First-principles data

| crystal | symmetry | system | measured | functional | result |
|---|---|---|---|---|---|
| rock salt rubidium chloride (RbCl) | Fm-3m | - | linear thermal expansion coefficient = 35.3 10⁻⁶/K (NaCl structure, 283 K, dilatometer), Grüneisen parameter = 1.439 (rock salt, 298 K), heat capacity = 51.6 J/(mol K) (rock salt, 298 K), standard entropy = 95.9 J/(mol K) (298.15 K, evaluated compilation) | PET-OMAD-S (machine-learned potential) | mean linear thermal expansion coefficient at 300 K 37.78 10⁻⁶/K; mean Grüneisen parameter at 300 K 1.581; heat capacity at constant pressure at 300 K 51.66 J/(mol K); entropy at 298.15 K 95.94 J/(mol K) |
| rock salt potassium bromide (KBr) | Fm-3m | at p = 3 GPa | KBr (Fm-3m) at ambient pressure: heat capacity = 52.4 J/(mol K) (300 K), standard entropy = 95.9 J/(mol K) (298.15 K, evaluated compilation) | PBEsol | heat capacity at constant pressure at 300 K 49.70 J/(mol K); entropy at 298.15 K 86.52 J/(mol K) |